Mg2Si (space group Fm-3m), at 6 GPa; r2SCAN; mean atomic volume: 19.4 A^3/atom; vs observed: Mg2Si (Fm-3m) at ambient pressure: volume = 21.22 Å³/atom (diffraction)
matlockite-type BiOI; r²SCAN and r²SCAN+rVV10; static k value: 54.8
Au (001)/Pb-ended PbTiO₃ (100); r²SCAN+rVV10 with HSE06 band edges; ΦBn: 1.97 eV
LiCePO (space group P4/nmm); r2SCAN; main component Vzz of the EFG tensor at O: 0.57 ×10²¹ V/m²; EFG asymmetry parameter η at the O site: 0.00; size of the O NMR quadrupolar coupling CQ: 0.356 MHz; max. NQR freq. (O): 0.107 MHz
intermetallic Sr₂Ag₂Zn (space group C2/m); r2SCAN; ωp: 3.28 eV; root-mean-square Fermi velocity: 4.98 ×10⁵ m/s; bulk resistivity × electron mean free path: 24.2 ×10⁻¹⁶ Ω m²; minimum plasma frequency: 2.77 eV; max. plasma freq.: 3.87 eV; resistivity × MFP along the best axis: 17.9 ×10⁻¹⁶ Ω m²
zirconium palladium germanide Zr₂Pd₉Ge (space group P4/mmm); r2SCAN; main component Vzz of the EFG tensor at Zr: 0.39 ×10²¹ V/m²; EFG asymmetry parameter η at the Zr site: 0.00; size of the Zr NMR quadrupolar coupling CQ: 1.67 MHz; max. NQR freq. (Zr): 0.501 MHz; main component Vzz of the EFG tensor at Ge: 0.57 ×10²¹ V/m²; EFG asymmetry parameter η at the Ge site: 0.00
CaMgSi (space group P63mc); PET-OMAD-S (machine-learned potential); lowest optical-branch frequency at the BZ center (negative for an imaginary mode): 148.8 cm^-1
TeSe₃O (space group P1), under biaxial strain of +1% in the (010) plane; MACE-MPA-0 (machine-learned potential); lowest optical-branch frequency at the BZ center (negative for an imaginary mode): 27.42 cm^-1
MgP4 (space group P21/c), at 300 K; r2SCAN; cubic-to-harmonic force ratio in percent at classical thermal displacements: 16; four-phonon percentage of the total scattering rate of heat-carrying phonons: 10; percentage contribution of tunneling to thermal conductivity: 2
barium cadmium chloride BaCdCl₄ (space group P4/nbm); r²SCAN+rVV10; splitting of the top two valence bands: 0.00 eV
Hf2TiSiC4 (space group P3m1), P3m1 order with 30% unlike pairs; PBEsol; directionally averaged hole effective mass (harmonic mean): 1.734 m₀; total energy with respect to the P3m1 configuration with 20% unlike-atom pairs: -18.57 meV atom⁻¹
intermetallic MgAg₆Zn₈ (space group R-3); r2SCAN; mean atomic volume: 16.6 A^3/atom
perovskite NaNiF₃(010) surface, top layer F, then Ni, from the bulk band edges; HSE06; CBM depth below vacuum: 1.60 eV
KH₂PO₄ (space group Fdd2); r2SCAN; clamped-ion dielectric permittivity ε(∞): 2.24; ionic contribution to the dielectric constant: 3.69; index of refraction: 1.50; birefringence: 0.045; sub-bandgap reflectance: 0.040; clamped-ion polarisability: 6.77 Å³ per formula unit; vs observed: KH2PO4 (I-42d): electronic permittivity = 2.28 (single crystal, at 500 nm, in the basal plane, square of index near 500 nm, not long-wavelength limit), refractive index = 1.51 (single crystal, n0), size of the birefringence = 0.041 (single crystal, at 589 nm, negative uniaxial)
intermetallic MoRh₆Ga (space group P4/mmm); r2SCAN; lattice parameter a: 5.404 Å; c: 3.805 Å; ρ: 11.71 g/cm3; average nearest-neighbor distance: 2.682 Å; avg. distance from Rh to its 12 NNs: 2.698 Å
TiTaCo (space group Fmmm); r2SCAN; modulus of elasticity in shear: 44.4 GPa; E: 123 GPa; Poisson's ratio ν: 0.39; ρ: 10.6 g/cm3; bulk modulus −V(∂P/∂V): 182 GPa; A^U: 1.5
Mg2Ag4ZnGa2 (space group C2/m); r2SCAN; interband ε2 at 3 eV: 8.2; interband ε2 at 5 eV: 2.6
YIn3S6 (space group R3); r2SCAN; mean atomic volume: 23.1 A^3/atom
cubic GaP (110)/trigonal SiO₂ (10-10) interface; r²SCAN+rVV10; smallest cross-interface atomic separation: 1.85 Å
intermetallic ZrNiCuIn (space group F-43m); PET-OMat-S (machine-learned potential); bulk elastic modulus: 126 GPa
Cu (111)/OsB₂ (110); r²SCAN+rVV10; interfacial cleavage energy: 3.51 J m⁻²; adhesion work (no more than twice the surface energy of the metal): 3.51 J m⁻²; contact angle θ: 27 deg; film–substrate separation: 1.71 Å
MgSe₂O₅ (space group Pbcn), F atom occupying an O lattice site (FO), 8d (0.19, 0.21, 0.16), at the defect's most favourable chemical potentials; r²SCAN with HSE06 band edges; defect formation energy ΔHD,q (q = +1, EF = EV): -0.63 eV; defect formation energy ΔHD,q (q = 0, EF = EV): 1.51 eV; defect formation energy ΔHD,q (q = -1, EF = EV): 4.20 eV
OsBrCl₆ (space group C2/c); r²SCAN+rVV10; Os-projected spin moment magnitude from a calculation with spin-orbit coupling: 1.39 Bohr magnetons
lanthanum zinc germanide La₂Zn₅Ge (space group Cmcm); r2SCAN; ωp: 2.75 eV; root-mean-square Fermi velocity: 3.43 ×10⁵ m/s; bulk resistivity × electron mean free path: 26.5 ×10⁻¹⁶ Ω m²; minimum plasma frequency: 2.09 eV; max. plasma freq.: 3.32 eV; resistivity × MFP along the best axis: 18.9 ×10⁻¹⁶ Ω m²
intermetallic SrMgZnGa₂ (space group I-4m2); MACE-MPA-0 (machine-learned potential); lowest optical-branch frequency at the BZ center (negative for an imaginary mode): 79.21 cm^-1
orthorhombic LiGaS₂, n-type carriers; HSE06 + spin-orbit coupling; peak τ-scaled power factor σS²/τ at 300 K under the constraint abs(S) ≥ 100 μV K⁻¹: 2.5 ×10¹⁰ W/(m K² s)
Na₂BaMg(PO₄)₂ (space group P-3); r²SCAN shifted to the HSE06 gap; optical absorption edge at 1 μm⁻¹ (direct transitions only): 7.64 eV; calculated offset of the absorption onset above the band gap: 0.55 eV; optical absorption edge at 10 μm⁻¹ (direct transitions only): 8.55 eV; optical absorption coefficient for vertical transitions at a wavelength of 589 nm: 0.00 per μm; limiting efficiency of a 0.5-micrometre-thick solar cell based on the direct absorption spectrum: 0.0 %
lead cadmium neptunium oxide Pb₂CdNpO₆ (space group P2₁/c); r2SCAN; NN Np–O separation: 1.99 Å; NN Cd–O separation: 2.28 Å; NN Pb–O separation: 2.40 Å
tin germanide SnGe₄ (space group Imma); r2SCAN; formation energy from the elements: 0.05 eV atom⁻¹
Bi₂CN₂O₂ (space group P6₃/mmc); r2SCAN; directionally averaged hole effective mass (harmonic mean): 1.657 m₀; G_VRH: 23.79 GPa; isotropic Young's modulus in the Voigt–Reuss–Hill (VRH) scheme: 66.43 GPa; c11: 142.8 GPa; c12: 76.02 GPa
DyLuCu₂O₂Se₂ (space group P4mm); r²SCAN shifted to the HSE06 gap; refractive index perpendicular to the c axis at 589 nm: 2.85; refractive index n in the crystallographic c direction at λ = 589 nm: 2.70
K₂CuP₄O₁₂ (space group Cc); r²SCAN+U; mean Bader charge on potassium atoms: 0.90 e; mean Bader charge on copper atoms: 1.38 e; mean Bader charge on phosphorus atoms: 3.87 e; mean Bader charge on oxygen atoms: -1.55 e